Values from experiment

| formula | unit cell volume, measured |
|---|---|
| CaMnO3 (orthorhombic perovskite, Pnma, 20 atoms per cell, powder, Pnma setting, X-ray diffraction refinement) | 207.5 Å³, or 10.37 Å³ per atom |
| Eu4Sb2O (I4/mmm, 14 atoms per cell) | 414.3 Å³, or 29.60 Å³ per atom |
| N2H8PO3F (Pna21, Z = 4, 293 K, diffraction) | 544 Å³, or 9.07 Å³ per atom |
| CuSe2 (Pnnm, Z = 2, diffraction) | 122.4 Å³, or 20.40 Å³ per atom |
| C5H8O2S (P-1, Z = 2, 193 K, diffraction) | 302.8 Å³, or 9.46 Å³ per atom |
| HgTe (zincblende, F-43m, Z = 4, 300 K) | 264.6 Å³, or 33.08 Å³ per atom |
| KEuS2 (NaFeO2 type, R-3m, hexagonal axes, Z = 3) | 317 Å³, or 26.42 Å³ per atom |
| HgSO4 (Pmn21, Z = 2, diffraction) | 151.8 Å³, or 12.65 Å³ per atom |
| ZrAlCu2 (Fm-3m, Z = 4) | 240.2 Å³, or 15.01 Å³ per atom |
| NaAg3O2 (Ibam, 24 atoms per cell, diffraction) | 384 Å³, or 16.00 Å³ per atom |
| Be (hexagonal, P63/mmc, 2 atoms per cell) | 16.02 Å³, or 8.01 Å³ per atom |
| Cu2CdGeSe4 (Pmn21, 16 atoms per cell, 295 K, powder XRD) | 363.8 Å³, or 22.74 Å³ per atom |
| PuOI (PbFCl type, P4/nmm, Z = 2) | 148.9 Å³, or 24.82 Å³ per atom |
| Sr3Sc2Ge3O12 (garnet, Ia-3d, 160 atoms per cell, X-ray diffraction) | 2090 Å³, or 13.06 Å³ per atom |
| MnH9N2Cl3O2 (P21/c, 68 atoms per cell, 293 K, diffraction) | 770.4 Å³, or 11.33 Å³ per atom |
| Ge4As2Te7 (trigonal, R-3m, hexagonal axes, 39 atoms per cell) | 1054 Å³, or 27.02 Å³ per atom |
| BaVS3 (orthorhombic, Cmc21, Z = 4, 100 K, synchrotron powder XRD) | 434 Å³, or 21.70 Å³ per atom |
| YH2 (CaF2 type, Fm-3m, Z = 4) | 140.9 Å³, or 11.74 Å³ per atom |
| WSe2 (P63/mmc, Z = 2) | 121.7 Å³, or 20.28 Å³ per atom |
| UFeS3 (Cmcm, Z = 4, 80 K, diffraction) | 381.3 Å³, or 19.06 Å³ per atom |
| Li2In2SiSe6 (Cc, Z = 4, 296 K, diffraction) | 1103 Å³, or 25.07 Å³ per atom |
| Li (Im-3m, 2 atoms per cell, 293 K) | 43.17 Å³, or 21.59 Å³ per atom |
| H16PtC6I2N2 (C2/c, 108 atoms per cell, 100 K, diffraction) | 1163 Å³, or 10.77 Å³ per atom |
| C10H9NO3 (P-1, 46 atoms per cell, 293 K, diffraction) | 445.7 Å³, or 9.69 Å³ per atom |